Calculated properties

Crystal  Symmetry  System  Theory  Result  experiment
rhombohedral GaTlF$_6$  R$\bar{3}$  -  PBEsol  density 5.90 g/cm³  -
tetragonal Al$_5$WTi$_2$  P4/mmm  -  PBEsol  elastic constant C33 209.4 GPa; elastic constant C44 96.79 GPa; Poisson's ratio (Hill average) 0.274  -
tetragonal IrTa  P4/mmm  (112) slab  r²SCAN  work function 3.9 eV  -
tetragonal zirconium titanate  P$\bar{4}$m2  at 2 GPa  PBE  computed band gap 2.4 eV  ZrTiO4 (alloy, Pbcn) at ambient pressure: band gap 3.65 eV (diffuse reflectance at room temperature)